Calculated properties

Task: estimate the LDA result for chromic sulphate in R-3.
Answer: spin moment of chromium 2.27 μB

Q: What does HSEsol give for CuCrO2 in R-3m?
A: The spin moment of chromium is 2.43 μB.
In the lab, CuCrO2 (R-3m) shows an ordered moment of 2.8 μB (single crystal, for Cr, 5 K, neutron diffraction).